r2SCAN gives tetragonal HfTiNi2Ge2 (P-4m2, no. 115) a calculated direct band gap of 0.75 eV.
r2SCAN+U and HSE06 predicts that rhombohedral NiTi(PO4)2 (R3, no. 146) has a maximum longitudinal piezoelectric coefficient e33* of 0.19 C m⁻², a longitudinal d_max of 1.2 pC/N, a highest shear-mode piezoelectric charge coefficient of 2.2 pC/N, a hydrostatic d coefficient magnitude of 0.8 pC/N, a piezoelectric voltage constant g33 maximized over crystal orientation of 13.1 mV m/N and a maximum k_t² of 0.2 %.
r2SCAN gives orthorhombic CaSn2O5 (Cmcm, no. 63) an elastic modulus c11 of 200 GPa, an elastic modulus c12 of 129 GPa, an elastic modulus c13 of 92.8 GPa, an elastic modulus c22 of 238 GPa, an elastic modulus c23 of 94.6 GPa and an elastic modulus c33 of 222 GPa.
r2SCAN predicts that orthorhombic V3AlC (Pnma, no. 62) (remark: elastically unstable) has a mass density of 5.24 g/cc.
r2SCAN gives Zr7Sn (Fm-3m) an unscreened Drude plasma energy of 4.31 eV, a lowest bulk plasmon energy of 16.25 eV, a −Re(ε)/Im(ε) at a wavelength of 633 nm of 0.13, an αs (opaque sample) of 37 %, a visible light transmittance of a 10 nm film of 24 % and an average imaginary part of the interband relative permittivity (800–2500 nm) of 46.
r2SCAN+U predicts that Fe2(SeO4)3 (R-3) has an rms displacement of Fe along c at 298 K of 0.085 Å, a Fe RMS displacement ⊥ c at 298 K of 0.083 Å, an rms displacement of Se along c at 298 K of 0.087 Å, a Se RMS displacement ⊥ c at 298 K of 0.080 Å, an rms displacement of O along c at 298 K of 0.128 Å and an O RMS displacement ⊥ c at 298 K of 0.118 Å.
r2SCAN predicts that tetragonal Ni5Pd4 (I4/mmm, no. 139) has a Ni 3d partial density of states at the Fermi level per eV per Ni atom of 1.45 and a Pd 4d partial density of states at the Fermi level per eV per Pd atom of 0.52.
r2SCAN predicts that tetragonal Y3Zn2Si (P4/mmm, no. 123) (using the Y3Zn2Ga cell parameters) has a wavenumber of the lowest-lying optical phonon at the Brillouin zone centre (negative if imaginary) of 65.13 cm^-1.
r2SCAN predicts that hexagonal Ta2FeGa3 (P63/mmc, no. 194) has a product of resistivity and electron mean free path along the least favourable axis of 31.0 ×10⁻¹⁶ Ω m².
r2SCAN with HSE06 band edges gives a Fe(Cu) center in monoclinic Cu2TiSe3 (C2/m, no. 12) (most favourable growth environment for this defect, position 4i, (x, y, z) = (0.04, 0, 0.16)) a ΔHf (EF = E_VBM + Eg/2) of 0.22 eV.
PBEsol predicts that tetragonal La5OsSe4 (I4/m, no. 87) has a calculated energy gap of 0.00 eV.
r2SCAN+D3(BJ) predicts that monoclinic SrVI4 (P2/m, no. 10) has a B0 of 15 GPa.
When CsNbF6 (R-3) is measured, the volume is 18.22 Å³/atom (diffraction). PBEsol gives CsNbF6 (R-3m) a V/N of 19.6 Å^3/atom.
r2SCAN+rVV10 predicts that C32H20Cl4Cu2N2O8 (C2/m) has an energy above hull (E_hull) of 265 meV/atom, a crystal binding energy relative to isolated atoms of 5.23 eV/atom and a mass density of 1.72 g/cc.
r2SCAN gives monoclinic BaRuO4 (P21/c, no. 14) a mass density of 4.85 g/cc, a decomposition energy ΔEd (compound minus competing phases) of 2 meV/atom and a crystal binding energy relative to isolated atoms of 5.09 eV/atom.
r2SCAN gives Nb3Rh2Au (P4/mmm) a zz component of the Rh electric-field-gradient tensor in its principal axis system of 1.92 ×10²¹ V/m² and a quadrupole asymmetry parameter for rhodium of 0.00.
r2SCAN predicts that Cu5Ge2 (Cmcm) has an unscreened Drude plasma energy of 7.31 eV, a minimum Drude plasma frequency over polarization directions of 5.97 eV, a lowest bulk plasmon energy of 16.31 eV, a −Re(ε)/Im(ε) at a wavelength of 633 nm of 2.0, an αs (opaque sample) of 21 % and a visible light transmittance of a 10 nm film of 39 %.
G0W0+BSE gives tetragonal ordered Ba0.5Sr0.5Cl2 (P4/mmm, no. 123) a binding energy E_bind of the lowest momentum-direct exciton of 0.957 eV and a n(589 nm) with excitonic effects of 1.714.
r2SCAN+rVV10 predicts that a-GeTeSe (atomic ratio Ge:Te:Se = 21:11:68) (remark: a learned potential made the glass; this method failed its lab check; its conductivities tend to be low) has an Allen-Feldman thermal conductivity at room temperature of 0.135 W m-1 K-1 and a thermal diffusivity coefficient at room temperature of 0.108 mm²/s.
PBEsol gives orthorhombic Nb5WPtAl (Pmm2, no. 25) a calculated energy gap of 0.00 eV.
r2SCAN predicts that Y2RhGe2 (P4/mbm) has an intraband plasma frequency of 3.11 eV, a root-mean-square Fermi velocity of 4.09 ×10⁵ m/s, a figure of merit ρ0λ of 21.2 ×10⁻¹⁶ Ω m², a lowest free-carrier plasma energy of 3.07 eV, a maximum plasma energy ħω_p of 3.19 eV and a ρλ product along the best axis of 19.4 ×10⁻¹⁶ Ω m².
r2SCAN+rVV10 with HSE06 band edges predicts that triclinic CaGe2O5(010) on top of monoclinic Te2O5(001) has a valence-band offset (film minus the substrate) of -0.80 eV and a conduction-band offset (film minus the substrate) of 0.54 eV.
r2SCAN+SOC predicts that holes in hexagonal InS (P63/mmc, no. 194) has a thermopower at 900 K for a doping level of 1e+18 cm⁻³ of 607 μV/K, a thermopower at 900 K for a doping level of 1e+19 cm⁻³ of 409 μV/K and a thermopower at 900 K for a doping level of 1e+20 cm⁻³ of 217 μV/K.
phonons at Γ and the response to a field (r2SCAN+rVV10) gives trigonal YCu2ScTe4 (P3m1, no. 156) (temperature: 300, bands: hse06, carriers: holes, doping: 19) an ε_static as supplied to AMSET of 19.7 and an effective polar optical phonon energy of 23 meV.
r2SCAN+rVV10 gives monoclinic Ge2AsS2 (C2/m, no. 12) (remark: has imaginary modes) a min. phonon freq. (imag. as negative) of -127 cm^-1 and a maximum phonon wavenumber of 351 cm^-1.
r2SCAN predicts that hcp Ni has a zz component of the Ni electric-field-gradient tensor in its principal axis system of -1.18 ×10²¹ V/m², a quadrupole asymmetry parameter for nickel of 0.00, a Ni NQCC (absolute value) of 4.63 MHz and a Ni NQR frequency ν_NQR (highest line) of 2.32 MHz.
r2SCAN+rVV10 predicts that a Co(Ge) center in L12 Ni3Ge (substitution level 1/8) has a substitutional energy of 1.61 eV.
r2SCAN+rVV10 gives a film of cubic InSb(110) on cubic PbTiO3(110) an interface separation energy of 0.58 J m-2, a shortest interatomic distance across the interface of 2.02 Å and an interface dipole Δ of 0.83 eV.
HSE06 gives NdMoReO8 (P21/c) (remark: 4f levels left out) a calculated energy gap of 4.95 eV.
r2SCAN predicts that tetragonal ZnGeAs2 (P-4m2, no. 115) (at T = 300 K) has a frequency below which phonons contribute 50% of κL in 100 nm grains of 78 cm^-1 and a frequency below which phonons contribute 90% of κL in 100 nm grains of 151 cm^-1.
r2SCAN predicts that a (110)-oriented orthorhombic Cu2SiSe3 surface (Cmc21, no. 36) (CuSiSe2 termination above Cu2Se2) has an azimuthally averaged tensile surface stress of 0.2 N/m.
HSE12s predicts that D03-ordered Fe3Al (biaxially strained by -1% in the (001) plane) (remark: doubtful: the cells may be in different spin or electronic states, so their differences needn't come from the stated change) has a wavenumber of the lowest-lying optical phonon at the Brillouin zone centre (negative if imaginary) of -437.6 cm^-1.